Values from experiment

| composition | volume of the unit cell, experimental |
|---|---|
| Sb (arsenic structure, R-3m, hexagonal axes, 6 atoms per cell, 299 K, X-ray diffraction) | 181.4 Å³, or 30.24 Å³ per atom |
| C (cubic, Fd-3m, 8 atoms per cell, 298 K) | 45.5 Å³, or 5.69 Å³ per atom |
| PrNiBi (F-43m, Z = 4, polycrystal, powder X-ray diffraction) | 275.6 Å³, or 22.97 Å³ per atom |
| C8H8Cl2CuNO2 (P-1, Z = 2, 296 K, diffraction) | 494.5 Å³, or 11.24 Å³ per atom |
| Sr2PbO4 (orthorhombic Pbam, Pbam, 14 atoms per cell, single crystal, single-crystal X-ray diffraction) | 217.4 Å³, or 15.53 Å³ per atom |
| Na4Ni7P6O24 (Cm, Z = 2, diffraction) | 912.4 Å³, or 11.13 Å³ per atom |
| MnTa3S6 (ordered 2s-NbS2 superstructure, P6322, Z = 2, X-ray powder diffraction) | 364.4 Å³, or 18.22 Å³ per atom |
| AlN (wurtzite, P63mc, 4 atoms per cell, 300 K) | 41.71 Å³, or 10.43 Å³ per atom |